Computed values

Calculations on cobalt phosphoselenide (space group P2$_{1}$3, cubic) (using the CoPS cell parameters) with CAM-B3LYP yield a calculated smallest direct gap of 4.900 eV.

Calculations on In$_{4}$AlP$_{2}$As$_{3}$ (space group R3m, rhombohedral) with PBEsol (remark: doubtful: the gap is so narrow that the bands may be crossed or inverted) yield a calculated smallest direct gap of 0.123 eV.

Calculations on Pb5STe4 (space group R-3m) (+2.25% biaxial strain in the (11-20) plane) with AK13 yield a calculated smallest direct gap of 1.510 eV.

With LDA, we obtain for Li$_{2}$SnGeS$_{4}$ (space group Cm, monoclinic) ((100) in-plane biaxial strain of -1.5%) a calculated smallest direct gap of 2.062 eV.

With GLLB-SC, we obtain for Cd$_{3}$GeS$_{3}$Te (space group Amm2, orthorhombic) ((001) in-plane biaxial strain of -1.5%) a calculated smallest direct gap of 2.119 eV.

With HSE06, we obtain for Cd3Ga3Sb3SeS2 (space group Cm) a calculated smallest direct gap of 0.874 eV.

Calculations on InGaS2 (space group R3m) (-0.5% uniaxial strain along [0001]) with SCAN+rVV10 yield a calculated smallest direct gap of 1.388 eV.

With SCAN0, we obtain for YScAlN$_{3}$ (space group P3m1, trigonal) (uniaxially strained by +0.8% along [1-100]) a calculated smallest direct gap of 3.645 eV.

Calculations on the (010) surface of MgHg4Te5 (space group R3m) (9.2 Å film) with PBEsol yield a calculated smallest direct gap of 0.866 eV.

Calculations on AlSBr (space group Pmn2$_{1}$, orthorhombic) (using the GaSBr cell parameters) with HISS yield a calculated smallest direct gap of 4.287 eV.

With PBEsol, we obtain for brookite TiO2 (space group Pbca) (+6.75% shear strain between [100] and [001]) a calculated smallest direct gap of 2.363 eV. Experiment gives unstrained TiO2 (brookite, Pbca) a band gap of 3.0 eV.

With SCAN0, we obtain for stannite Ag$_{2}$ZnSnTe$_{4}$ a calculated smallest direct gap of 1.159 eV.

With LDA, we obtain for caesium diuranate (space group C2/m, monoclinic) ((001) in-plane biaxial strain of +1.5%) a calculated smallest direct gap of 1.554 eV.

Calculations on Li$_{2}$BaSiS$_{4}$ (space group I-42m, tetragonal) (using the Li$_{2}$RaSiS$_{4}$ cell parameters) with HSE06 yield a calculated smallest direct gap of 3.777 eV.

Calculations on Ba2LaSbO6 (space group Fm-3m) (on the lattice of Ba2HoSbO6) with PBE0 yield a calculated smallest direct gap of 6.881 eV.

Calculations on RbAgSe (space group P6$_{3}$/mmc, hexagonal) with r2SCAN0 yield a calculated smallest direct gap of 1.963 eV.

With HSE06, we obtain for beta-mercury(II) sulfide (space group F-43m, cubic) ((001) in-plane biaxial strain of +1.5%) a calculated smallest direct gap of 0.326 eV. When HgS (F-43m) is measured, the optical gap is 0.54 eV (film, absorption edge from transmission and reflection).

Calculations on Rn (space group Im-3m, cubic) (under 3 GPa) with B1WC yield a calculated smallest direct gap of 5.590 eV.

Calculations on SiSSe (space group C2/m, monoclinic) ((001) in-plane biaxial strain of -4.5%) with DD-r2SCANH yield a calculated smallest direct gap of 4.452 eV.

Calculations on SnCl2O3S2 (space group P3121) with HSE06+D3(BJ) yield a calculated smallest direct gap of 1.802 eV.

Calculations on niobium(IV) oxide (space group I4$_{1}$/a, tetragonal) with HSE06 yield a calculated smallest direct gap of 1.588 eV.

With HSE06, we obtain for Cs2TeSOF4 (space group Cm) a calculated smallest direct gap of 3.485 eV.

Calculations on In$_{4}$Ga$_{2}$Se$_{5}$S (space group P3m1, trigonal) (uniaxially strained by +1.2% along [1-100]) with rev-vdW-DF2 (remark: doubtful: the gap is so narrow that the bands may be crossed or inverted) yield a calculated smallest direct gap of 0.139 eV.

With HSE06, we obtain for MgCdTe$_{2}$ (space group P-4m2, tetragonal) a calculated smallest direct gap of 2.272 eV, a shear modulus (Hill average) of 14.14 GPa, a Young's modulus (Hill average) of 37.79 GPa, an elastic constant C11 of 61.48 GPa, an elastic constant C12 of 21.96 GPa and an elastic constant C13 of 32.61 GPa.